{"formula": "Ba3BSbO3", "sg": "P63/mmc", "case": "on the lattice of Sr3BSbO3", "xc": "r2SCAN0+SOC", "calculated Eg^dir [eV]": 3.035}
{"formula": "Ba3CdN2O", "sg": "P4/mmm", "xc": "OFR2", "calculated Eg^dir [eV]": 0.461}
{"formula": "ordered GeS0.5Se0.25Te0.25", "sg": "Cm", "xc": "hybrid DFT (HSE06)", "calculated Eg^dir [eV]": 0.709}
{"formula": "tellurium", "sg": "P212121", "xc": "hybrid DFT (HSE06)", "calculated Eg^dir [eV]": 1.162, "measured": "Te (P3121): band gap 0.33 eV (298 K)"}
{"formula": "CaMg2Te3", "sg": "Immm", "xc": "DFT (LDA)", "calculated Eg^dir [eV]": 1.620}
{"formula": "ordered Sn0.25Ge0.75S", "sg": "R-3m", "case": "constrained to the SnGe3Se4 lattice", "xc": "hybrid DFT (HSE06)", "calculated Eg^dir [eV]": 0.338, "measured": "Sn0.25Ge0.75S (Pnma): smallest direct gap 1.43 eV (nanostructure, diffuse reflectance)"}
{"formula": "Li4TiS4", "sg": "I-42m", "xc": "hybrid DFT (HSE06)", "calculated Eg^dir [eV]": 3.998}
{"formula": "wurtzite gallium(III) nitride", "case": "strained +3% in shear between [0001] and [1-100]", "xc": "DD-r2SCANH", "calculated Eg^dir [eV]": 3.468, "measured": "unstrained GaN (wurtzite, P63mc): band gap 3.4 eV (at Γ)"}
{"formula": "FrInO2", "sg": "I-42d", "xc": "DFT (LDA)", "calculated Eg^dir [eV]": 1.605}
{"formula": "sulphur", "sg": "C2/c", "xc": "HSE06+D3(BJ)", "calculated Eg^dir [eV]": 2.980}
{"formula": "M'-yttrium orthotantalate", "case": "(100) biaxial strain, ε = +2%", "xc": "CAM-B3LYP", "calculated Eg^dir [eV]": 9.232, "measured": "unstrained YTaO4 (C2/c): optical gap 5.0 eV (single crystal, absorption edge from Tauc plots of polarized transmittance)"}
{"formula": "AgInCdSiSe4", "sg": "I-4", "xc": "DFT-PBEsol", "remark": "doubtful: the gap is so narrow that the bands may be crossed or inverted", "calculated Eg^dir [eV]": 0.844}